First-principles data

Q: What does DFT (PBEsol) give for AuSb₂ (Pa3̄)?
A: The lowest optical phonon at the zone centre (negative if imaginary) is 39.93 cm⁻¹, the mean linear thermal expansion coefficient at 300 K is 9.459 10⁻⁶/K, the mean Grüneisen parameter at 300 K is 1.502, the heat capacity at constant pressure at 300 K is 74.70 J/(mol K) and the entropy at 298.15 K is 134.22 J/(mol K).
Experimentally, it has a heat capacity of 18.5 cal/(mol K) (298 K) and a standard entropy of 28.5 cal/(mol K) (298 K).

Task: estimate the DFT (PBEsol) result for otavite (CdCO₃).
Answer: lowest optical phonon at the zone centre (negative if imaginary) 89.05 cm⁻¹, mean linear thermal expansion coefficient at 300 K 8.236 10⁻⁶/K, mean Grüneisen parameter at 300 K 1.008, heat capacity at constant pressure at 300 K 81.85 J/(mol K) and entropy at 298.15 K 98.00 J/(mol K)
In the lab, it shows a linear thermal expansion coefficient of -5.6 10⁻⁶/K (otavite, along a, 293 to 593 K), a heat capacity of 82 J/(mol K) (298 K) and a standard entropy of 25.2 cal/(mol K) (298 K).

Task: estimate the a learned potential, harmonic, on a structure that the potential relaxed and DFT didn't result for CaB₂O₄-I (element: Ca).
Answer: ratio of the lowest phonon gap's upper edge to its lower (1 if there is no gap) by a learned potential 1.11, zero-point energy by a learned potential 111.5 meV per atom, vibrational entropy at 298 K by a learned potential 102.9 J/(mol K), mean frequency of Ca's vibrations by a learned potential 213 cm⁻¹ and root-mean-square displacement of Ca along one axis at 298 K by a learned potential 0.085 Å
In the lab, it shows a standard entropy of 104.85 J/(mol K) (single crystal, 298 K).

Q: What does DFT (PBEsol) give for rock-salt CsF (Fm3̄m)?
A: The mean linear thermal expansion coefficient at 300 K is 35.15 10⁻⁶/K, the mean Grüneisen parameter at 300 K is 1.790, the heat capacity at constant pressure at 300 K is 51.36 J/(mol K) and the entropy at 298.15 K is 92.56 J/(mol K).
In experiments on it, the linear thermal expansion coefficient is 32 10⁻⁶/K (298 K), the Grüneisen parameter is 1.49 (NaCl structure, 298 K, thermal expansion data), the heat capacity is 51.1 J/(mol K) (298.15 K, evaluated compilation) and the standard entropy is 93 J/(mol K) (298 K).